Calculated properties

We ran r²SCAN0 on GaV4S8 (F-43m) and found that its spin moment of V is 1.73 μB. Experimentally, GaV4S8 (rhombohedral lacunar spinel, R3m) has an ordered moment of 0.22 μB (for V, 1.5 K, powder neutron diffraction). When Ir$_{2}$RhZr$_{3}$ (Immm, No. 71) is calculated with r2SCAN, the states at Fermi level with spin-orbit coupling is 0.45 per eV per atom and the cohesive energy with spin-orbit coupling is 6.76 eV/atom. When MgFeBr4 (C2/m) is calculated with r²SCAN+U+rVV10, the magnetisation is 0.30 T. We ran r²SCAN+U on GeIn$_{2}$NiO$_{6}$ (C222$_{1}$, No. 20) and found that its density is 6.31 g/cm³ and its energy above competing phases is 30 meV/atom. When the 121Sb Mössbauer spectrum of NiSbO(PO4)2 (Pnma) is calculated with r2SCAN, the isomer shift against InSb (Sb) is 8.97 mm/s, the quadrupole coupling (Sb) is 5.69 mm/s, the field gradient Vzz (Sb) is -13.0 ×10²¹ V/m² and the field gradient's asymmetry (Sb) is 0.18. We ran r2SCAN on interfacial antimony impurity on germanium lattice sites, NiGe(001) on Ge(001) (1.03×10¹⁴ per cm²) (remark: the contact is strongly strained; an idealized interface; this method failed its lab check) and found that its energy relative to the main interface site (in place of Ge, in the interior of Ge) is 1.13 eV, its energy relative to the main interface site (in place of Ge, in the seventh atomic layer of Ge) is 0.84 eV, its energy relative to the main interface site (in place of Ge, in the third atomic layer of Ge) is 0.40 eV, its energy relative to the main interface site (in place of Ge, in the first atomic layer of Ge) is 0.02 eV, its energy relative to the main interface site (in place of Ge, in the third atomic layer of NiGe) is 0.00 eV and its energy relative to the main interface site (in place of Ge, in the interior of NiGe) is 0.69 eV. When NbZn$_{5}$Zr$_{6}$ (Immm, No. 71) is calculated with r2SCAN, the absorption of a small sphere in water (400 to 700 nm) is 12 μm²/μm³ and the absorption of a small sphere in water (700 to 1350 nm) is 4.5 μm²/μm³. When In$_{2}$MgSr$_{8}$ (Immm, No. 71) is calculated with r2SCAN, the magnetisation is 0.017 T and the spin polarisation at Fermi level is 9 %. We ran r²SCAN+rVV10 on AcCsS$_{4}$Ti (P2$_{1}$/m, No. 11) and found that its field gradient Vzz (Ti) is -3.09 ×10²¹ V/m², its field gradient's asymmetry (Ti) is 0.12, its quadrupole coupling size (Ti) is 18.4 MHz and its highest NQR line (Ti) is 3.95 MHz. We ran r2SCAN on the (110) surface of CdZn4O5 (Cmc21) and found that its surface energy is 1.1 J/m2. When As$_{3}$CuGe$_{2}$ (Imm2, No. 44) is calculated with r2SCAN, the interband ε2 (3 eV) is 16 and the interband ε2 (5 eV) is 15. When Os (0001) bonded to WO$_{3}$ ($\bar{1}$01) (monoclinic tungsten trioxide type) is calculated with r²SCAN+rVV10, the spacing is 1.99 Å.